Simulation summary

crystal	space group	system	method	remark	result	experiment
hexagonal Ga3Ti2Hf3	P6_3/mcm	-	DFT (r2SCAN)	-	magnetisation 0.13 T; spin polarisation at Fermi level -32 %	-
Ag2VF7	C2/c	-	DFT (r2SCAN)	-	mean Bader basin volume (Ag) 19.2 Å³; mean Bader basin volume (V) 5.8 Å³; mean Bader basin volume (F) 13.5 Å³	-
cubic RhMnZr2	Fm-3m	-	DFT (r2SCAN)	-	reflectance (450 nm) 46 %; reflectance (550 nm) 51 %; reflectance (633 nm) 63 %; reflectance (650 nm) 64 %	-
monoclinic Cd3Li2Br8	C2/m	-	r2SCAN+rVV10	-	energy above hull 28 meV/atom; cohesive energy 2.70 eV/atom; density 4.62 g/cm³	-
Re5In	Cmmm	-	AM05	-	volume 15 Å³ per atom	-
alpha-quartz silica	P3_121	-	DFT (r2SCAN)	-	volume 13 Å³ per atom	volume 12.62 Å³/atom (diffraction)
triclinic C15H19ClN2Pd	P-1	-	r2SCAN+rVV10	-	electron density of states mass 10 m_e; effective density of conduction states at 300 K 8.2e+20 per cm³; distance to the next conduction band 0.16 eV; hole density of states mass 17 m_e; effective density of valence states at 300 K 1.7e+21 per cm³; distance to the next valence band 0.67 eV	-
hexagonal SnMn3	P6_3/mmc	-	DFT-PBEsol	-	net moment 1.2 μB per atom	-
hexagonal MoSeS (molybdenum sulfide selenide)	P-6m2	-	r2SCAN+rVV10 and r2SCAN	-	strongest infrared line 292 cm-1; strongest infrared line's intensity 47.3 km/mol; total infrared intensity 72.6 km/mol; highest polar longitudinal frequency 461 cm-1	-
hexagonal Nb5ZrN6	P-6m2	neutral V_Zr, vs. pure elements, 48 atoms/cell	hybrid DFT (HSE06)	doubtful: it includes the strain energy of another functional's geometry	defect formation energy 2.2 eV	-
MnFe2Rh3	P-3m1	-	DFT (r2SCAN)	-	net moment 2.3 μB per atom	-
MnCo2	Fd-3m	-	DFT-PBEsol	-	bulk modulus 184 GPa	-
hexagonal Au2U	P6/mmm	-	DFT (r2SCAN)	-	interband ε2 (3 eV) 13; interband ε2 (5 eV) 7.3	-
Li2PbGeS4	I-42m	+2.4% uniaxial strain along [001]	DFT-PBEsol	-	volume 20 Å³ per atom	-
amorphous Ge–Sb–Te–Se (23 at.% Ge, 27 at.% Sb, 26 at.% Te and 24 at.% Se)	-	-	r2SCAN with HSE06's shift	a learned potential made the glass	refractive index at 1550 nm 4.534	-
LaMnOSe2	C2/m	-	r2SCAN + spin-orbit coupling	-	spin magnetisation 0.48 T	-
trigonal ZrP2O6F2	P-3m1	-	G0W0 with spin-orbit coupling	-	computed band gap 7.8 eV	-
orthorhombic Mo3V4Nb	Pmmm	-	DFT (r2SCAN)	-	plasma frequency 6.58 eV; rms Fermi velocity 4.80 ×10⁵ m/s; resistivity times mean free path 6.24 ×10⁻¹⁶ Ω m²; lowest plasma frequency 5.90 eV; highest plasma frequency 7.42 eV; resistivity times mean free path along best axis 4.88 ×10⁻¹⁶ Ω m²	-
rhombohedral YGdRb2S4	R-3m	-	Meep, on r2SCAN with the gap of HSE06	-	wire-grid extinction ratio at 193 nm 28.7 dB; wire-grid transmittance at 193 nm 27 %	-
tetragonal BiZr2Sc2Sb	I4mm	lattice fixed to that of Sc2Ti2BiSb	DFT (r2SCAN)	-	lowest optical phonon at the zone centre (negative if imaginary) 77.44 cm⁻¹	-
monoclinic cobalt diantimonide	P2_1/c	-	DFT (r2SCAN)	-	energy of formation -0.1 eV per atom	formation enthalpy -54 kJ/mol (298 K)
tetragonal Sn4PdSc	I4/mcm	-	DFT (r2SCAN)	-	elastic constant (C11) 130 GPa; elastic constant (C12) 54.1 GPa; elastic constant (C13) 48.4 GPa; elastic constant (C33) 107 GPa; elastic constant (C44) 21.1 GPa; elastic constant (C66) 37.0 GPa	-
tetragonal Al2V	I4/mmm	-	DFT (r2SCAN)	not the ground state	density 3.969 g/cm³; mean distance to the nearest neighbour 2.631 Å; lattice constant a 3.061 Å; lattice constant c 9.371 Å; mean distance from the Al site to its 10 nearest neighbours 2.757 Å	-
monoclinic WAs2 (tungsten diarsenide)	C2/m	uniaxial strain ∥ [010]: +2%	DFT (r2SCAN)	-	density of states within about 0.2 eV of the Fermi level 0.391 states/eV per atom; energy relative to the unstrained cell 4.058 meV/atom; uniaxial stress, positive in tension 3.524 GPa	-